Calculated properties

According to DFT-r2SCAN, SrCu2Zn5 [Immm] has an ε_2^inter(3 eV) of 4.7 and an ε_2^inter(5 eV) of 3.5.
According to r²SCAN+rVV10 shifted to the HSE06 gap, tetragonal GaCu2BiSe4 [I-42m, #121] has a RI at 589 nm (polarization ⊥ c) of 3.97 and a refractive index for 589 nm light polarised parallel to the c-axis of 3.51.
At the HSE06+SOC level, hole-type charge carriers in tetragonal KIO4 (potassium periodate) [I41/a, #88] (remark: The holes are so heavy that they may hop rather than move in bands, which the calculation assumes) shows a 900 K Seebeck coefficient when doped to 1e+18 carriers per cubic centimeter of 938 μV/K, a 900 K Seebeck coefficient when doped to 1e+19 carriers per cubic centimeter of 740 μV/K, a 900 K Seebeck coefficient when doped to 1e+20 carriers per cubic centimeter of 541 μV/K and a 900 K Seebeck coefficient when doped to 1e+21 carriers per cubic centimeter of 343 μV/K.
According to DFT-r2SCAN, hexagonal AuScY [P-62m, #189] has a maximum ρλ over the transport axes of 51.1 ×10⁻¹⁶ Ω m².
At the PET-OMat-S (machine-learned potential) level, tetragonal Au5AlP [P4/mmm, #123] shows a lowest Γ-point phonon frequency excluding acoustic modes (imaginary reported as negative) of 18.09 cm-1.
According to r²SCAN+U, rhombohedral PuNa3K3I8 [R-3m, #166] has a ⟨q_Bader⟩(K) of 0.83 e, a ⟨q_Bader⟩(Na) of 0.88 e, a ⟨q_Bader⟩(Pu) of 1.42 e and a ⟨q_Bader⟩(I) of -0.82 e.
According to DFT (LDA), Ga4Te2SeS [R3m] has a harmonic average of the effective mass of holes over crystal directions of 0.149 mₑ.
At the DFT-r2SCAN level, monoclinic Ag4P2S7 [C2/c, #15] shows a number of 4d electrons per silver atom in filled states of 9.9, a centre of gravity of the occupied Ag 4d states with respect to the top of the valence band of -2.98 eV, a number of 3p electrons per phosphorus atom in filled states of 2.8, a number of 3p electrons per sulfur atom in filled states of 4.6 and a centre of gravity of the occupied S 3p states with respect to the top of the valence band of -3.17 eV.
At the DFT-r2SCAN level, CuFeS2 [I-42d] shows a G of 26.9 GPa, a Young's modulus of 72.9 GPa, a Poisson's ratio ν of 0.35, a crystal density of 4.23 g cm⁻³, a bulk modulus (K) of 83.5 GPa and a Ranganathan–Ostoja-Starzewski anisotropy index of 0.52. Experimentally, it has a shear modulus of 26.94 GPa (tetragonal chalcopyrite, ceramic, 300 K, derived from ultrasonic sound velocities), a Young's modulus of 69.9 GPa (tetragonal chalcopyrite, ceramic, 300 K, derived from ultrasonic sound velocities), a density of 4.2 g/cm³ and a bulk modulus of 77 GPa (chalcopyrite, tetragonal, 300 K, high-pressure powder neutron diffraction).
At the DFT-r2SCAN level, Fe2VGa [Fm-3m] shows a G of 97.0 GPa, a Young's modulus of 242 GPa, a Poisson's ratio ν of 0.25, a crystal density of 7.93 g cm⁻³, a bulk modulus (K) of 159 GPa and a Ranganathan–Ostoja-Starzewski anisotropy index of 0.60.
According to GW (G0W0@r²SCAN), monoclinic V4MgO8 [C2, #5] has a Z_VBM of 0.60 and a QP renormalization factor Z_CBM of 0.62.
At the r²SCAN+rVV10 level, amorphous 56.1Al2O3·22.8GeO2·14.6SiO2·6.5B2O3 (remark: a learned potential made the glass) shows an ε_∞ of 2.78 and a total static dielectric constant of 7.76.